Crystal; Space group; System; Theory; Volume per atom [Å³/atom]; expt.
AgLaAlCa; P4mm; -; PET-OMat-S (machine-learned potential); 26.7; -
Ba2CaB2O6; C2/m; -; PBE0; 13.9; volume = 13.76 Å³/atom (diffraction)
Al5RuFe4; P4/mmm; -; DFT-r2SCAN; 12.7; -
Re3S4Cl; P21/c; -; DFT-r2SCAN; 23.4; -
MgRbAsCl6; P312; -; DFT (LDA); 27.5; -
HfGeS3; Pnma; -; r²SCAN+rVV10; 23.0; -
Mg2Ca; P63/mmc; -; PBE0; 28.5; volume = 28.62 Å³/atom (diffraction)
TaSe2; P-6m2; under biaxial strain of -3% in the (0001) plane; rVV10; 21.7; unstrained TaSe2 (P63/mmc): volume = 21.67 Å³/atom (diffraction)
Cu2YBa2TlO7; P4/mmm; -; r²SCAN+U; 14.3; -
Ga2Cu2Ba3; C2/m; -; DFT-r2SCAN; 30.6; -
Ga2S5; C2/m; -; HSE06+D3(BJ); 20.3; -
SbGaO2S; P4mm; -; DFT-PBEsol; 15.4; -
ordered Hf0.5Ti0.5VGe; Cmmm; -; DFT-r2SCAN; 15.7; -
La4Ni3Ge; Amm2; -; DFT-r2SCAN; 24.3; -
ordered CdBeS1.5Se0.5; Amm2; at a pressure of 7.5 GPa; revTPSS; 18.4; -
GaLa2Te; P4/mmm; -; r²SCAN+rVV10; 32.4; -
SiS2; Pna21; -0.75% biaxial strain in the (001) plane; SCAN+rVV10; 21.2; unstrained SiS2 (I-42d): volume = 21.34 Å³/atom (diffraction)
Ba3PtO4; I4/mmm; +1% biaxial strain in the (001) plane; DFT (LDA); 17.4; -
B2 GaRh; Pm-3m; -; optB86b-vdW; 13.7; volume = 13.55 Å³/atom (diffraction)
Ti3Rh2Pt; Cmmm; -; DFT-r2SCAN; 15.0; -
VBN2; R3m; -; DFT-r2SCAN; 7.4; -
CuPt4Ni3; P4/mmm; under uniaxial strain of +1% in the [001] direction; EAM (force field); 12.7; -
NpTmCs2Se4; P2/m; -; r²SCAN+rVV10; 32.5; -
Mo3HfN4; C2/m; -; PET-MAD-S 1.6 (machine-learned potential); 10.5; -